Computed values

formula; space group; system; theory; remark; V/N [A^3/atom]; experiment
ZrMg₂; I4/mmm; -; DFT-r2SCAN; -; 22.2; -
Rh9As8; Fm-3m; -; r2SCAN+rVV10; -; 18.3; -
wolframite-type MoNiO₄; -; -1.2% [100] uniaxial strain; DFT-r2SCAN; not the ground state; 10.4; -
Rb₃TeF; Pm-3m; (001) plane strained biaxially by +2%; DFT-HSE06; -; 35.3; -
Bi₄Hg₃Sb₂; P-1; -; r2SCAN+rVV10; -; 30.8; -
ULu₂O₆; Immm; -; DFT-r2SCAN; -; 12.0; -
NbTl₂RbSe₄; I-42m; P = 3 GPa; DFT-PBEsol; -; 27.8; -
CaSrBa₂S₄; P2/m; -; DFT-r2SCAN; -; 29.1; -
Al₂Pd₃Ti; P4/mmm; -; DFT-r2SCAN; -; 14.7; -
WIr2Pt2; P4/m; 1 + 1 superlattice; DFT-PBEsol; -; 14.7; -
Al₄Ag₃; Imm2; -; DFT-r2SCAN; -; 16.4; -
BiAgKRb; Amm2; -; r2SCAN+rVV10; -; 36.7; -
RhGaO₃; Cmc2₁; -; r2SCAN+rVV10; -; 10.7; -
ThCr2Si2-type Co₂SmP₂; -; -; DFT-r2SCAN; -; 14.2; -
HgAg₂SiS₂Te₂; Fmm2; -; DFT-r2SCAN; -; 27.3; -
AlB2-type YB₂; -; -; DFT (LDA); -; 11.5; volume = 11.98 Å³/atom (diffraction)
Nb₂PbK₂O₇; I4/mmm; -; DFT-r2SCAN; -; 14.5; -
W₉V₂Nb; Immm; -; SOGGA11; -; 15.9; -
Au₂Mg₂AsSb; P3m1; -; MACE-MPA-0 (machine-learned potential); -; 21.7; -
La2GeS; I41/amd; -; DFT-r2SCAN; -; 28.4; -
BiY₂O₂; I4/mmm; -; SevenNet-l3i5 (machine-learned potential); -; 20.7; -
Pd₂La₂SiP; P-6m2; -; DFT-r2SCAN; -; 21.9; -
NpNa₅O₆; C2/m; -; PET-OMat-S+D3(BJ) (machine-learned potential); -; 12.7; volume = 13.07 Å³/atom (298 K, diffraction)
RbICl₂; P6₃/mmc; -; DFT-r2SCAN; -; 47.0; -
Nb₂ScO₆; P2₁/c; -; DFT-r2SCAN; -; 11.9; -
Al₈TiY₃; R3m; -; DFT-r2SCAN; -; 19.2; -
RhPdCu; Pmmn; -; DFT-r2SCAN; -; 13.5; -
Ga₂PAs; R-3m; -; DFT-PBEsol; -; 21.6; -
YIrBi; F-43m; -; r2SCAN+rVV10; -; 24.3; -
SrAlF6; Fm-3m; +3.6% biaxial strain in the (001) plane; DFT-r2SCAN; -; 19.8; -
GaAl₃P₂Sb₂; Pm; -; DFT (LDA); -; 23.7; -
TlSrLaCl6; P-31c; -; r2SCAN+rVV10; -; 34.0; -